DFT results

Compound; Space group; System; experimental value; Method; Result
ScInS₃; P2₁/m; -; -; GLLB-SC; calculated direct gap E_g,dir 3.424 eV
chalcopyrite ZnGeAs₂; I4̄2d; (110) in-plane biaxial strain of +2.4%; unstrained ZnGeAs2 (I-42d): band gap 1.15 eV; LC-ωPBE; "calculated direct gap E_g,dir 5.325 eV; strain energy per atom 14.32 meV per atom; mean in-plane stress σ_∥ (positive = tensile) 4.342 GPa"